DFT results

Crystal	Symmetry	System	Functional	Result	expt.
trigonal Ba$_{2}$CaO$_{3}$	P$\bar{3}$m1, no. 164	-	r2SCAN meta-GGA	vibrational entropy (50 K) 20.4 J/(mol K); vibrational entropy (100 K) 63.6 J/(mol K); vibrational entropy (200 K) 138.0 J/(mol K); vibrational entropy (298 K) 190.8 J/(mol K); vibrational entropy (600 K) 290.4 J/(mol K); vibrational entropy (1000 K) 366.0 J/(mol K)	-
A15 Nb$_{3}$Sb	-	-	PET-OMAD-S (machine-learned potential)	lowest optical phonon at the zone centre (negative if imaginary) 108.0 cm⁻¹; mean linear thermal expansion coefficient at 300 K 8.024 10⁻⁶/K; mean Grüneisen parameter at 300 K 1.825; heat capacity at constant pressure at 300 K 95.96 J/(mol K); entropy at 298.15 K 131.72 J/(mol K)	Nb0.75Sb0.25 (alloy, Pm-3n): heat capacity 24.45 J/(mol K) (300 K, heat-pulse calorimetry)
tetragonal Sc$_{3}$Ni$_{2}$Pd	P4/mmm, no. 123	-	r2SCAN meta-GGA	energy above hull 2 meV/atom; cohesive energy 4.86 eV/atom; states at Fermi level 0.62 per eV per atom; unenhanced Sommerfeld coefficient 8.76 mJ/(mol K²); density 6.08 g/cm³	-
orthorhombic La$_{2}$Zn$_{3}$Ge$_{6}$	Cmcm, no. 63	-	r2SCAN, harmonic, at constant volume	harmonic heat capacity at 298 K by r2SCAN 263 J/(mol K)	-
zircon (ZrSiO$_{4}$)	-	-	r2SCAN meta-GGA	vibrational entropy (50 K) 2.4 J/(mol K); vibrational entropy (100 K) 14.4 J/(mol K); vibrational entropy (200 K) 50.4 J/(mol K); vibrational entropy (298 K) 85.2 J/(mol K); vibrational entropy (600 K) 166.8 J/(mol K); vibrational entropy (1000 K) 237.0 J/(mol K)	standard entropy 84 J/(mol K) (zircon, 298 K)
monoclinic Y$_{3}$Au$_{7}$Al$_{4}$	C2/m, no. 12	-	r2SCAN meta-GGA	energy above hull 48 meV/atom; cohesive energy 4.36 eV/atom; states at Fermi level 0.43 per eV per atom; unenhanced Sommerfeld coefficient 14.3 mJ/(mol K²); density 10.72 g/cm³; formation energy with spin-orbit coupling -0.770 eV/atom	-
monoclinic Mo$_{3}$VS$_{2}$Se$_{6}$	Pm, no. 6	+1.2% biaxial strain in the (001) plane	PBEsol+DMFT	electronic heat capacity coefficient γ 10.45 mJ/(mol K²)	-
trigonal Ba$_{9}$Sn$_{3}$N$_{2}$	P$\bar{3}$m1, no. 164	-	r2SCAN meta-GGA	energy above hull 0.0 meV/atom; cohesive energy 3.44 eV/atom; states at Fermi level 0.17 per eV per atom; unenhanced Sommerfeld coefficient 5.5 mJ/(mol K²); density 5.26 g/cm³; formation energy with spin-orbit coupling -0.753 eV/atom	-